DFT results

DFT-r2SCAN predicts that GaAl2PSb2 in Cm, #8 (on the lattice of GaAl2PAs2) has a calculated band gap of 0.72 eV.
WC gives CaCN2 in R-3m (+1.5% biaxial strain in the (0001) plane, other dimensions held) a calculated band gap of 3.56 eV.
DFT (LDA) gives InAlN2 in R3m, #160 (+1% biaxial strain in the (0001) plane, other dimensions held) a calculated band gap of 0.90 eV. Experiment gives Al0.5In0.5N (alloy, wurtzite, P63mc) an optical gap of 2.56 eV (film, sputtered on sapphire, degenerate n-type 10^20-10^21 cm-3, Burstein-Moss shifted).
G0W0 with spin-orbit coupling gives NaBaIrH6 in F-43m, #216 a calculated band gap of 4.88 eV.
HSE03 predicts that a (010)-oriented surface of YScInN3 in Imm2, #44 (9.4 Å film) has a calculated band gap of 2.16 eV.
DFT-r2SCAN predicts that Mo3Ge4Si2 in Pmmn, #59 has a calculated band gap of 0.00 eV.
DFT-HSE06 predicts that potassium azide in C2/m, #12 has a calculated band gap of 5.46 eV.
DFT-r2SCAN predicts that Ba2BC2N2(CN) in Cm, #8 has a calculated band gap of 2.83 eV.
r2SCAN+U gives BeCr2F7 in C2/c a calculated band gap of 2.17 eV.
DFT-HSE06 gives NaAlS2 in Pna2_1, #33 a calculated band gap of 4.88 eV.
DFT-HSE06 predicts that LiTl2YCl6 in R-3, #148 has a calculated band gap of 5.25 eV.
DFT-HSE06 gives AgPbSeF in P4/nmm a calculated band gap of 2.01 eV.
DFT (LDA) gives WNbMo2 in P2/m (on the lattice of TaNbMo2) a calculated band gap of 0.00 eV.
HSE06@PBE gives ZnSnO3 in C2/m a calculated band gap of 2.41 eV. In the lab, ZnSnO3 (phase not stated) shows a band gap of 3.5 eV (1e+20 carriers per cm³).
DFT-PBEsol predicts that Mg2Si in Fm-3m (+2.4% uniaxial strain along [111], other dimensions held) (remark: doubtful: the gap is so narrow that the bands may be crossed or inverted) has a calculated band gap of 0.06 eV. Measurements on unstrained Mg2Si (Fm-3m) find a band gap of 0.77 eV (extrapolated to 0 K).
DFT-HSE06 gives Cs2GeBr4 in Cmcm, #63 a calculated band gap of 1.93 eV.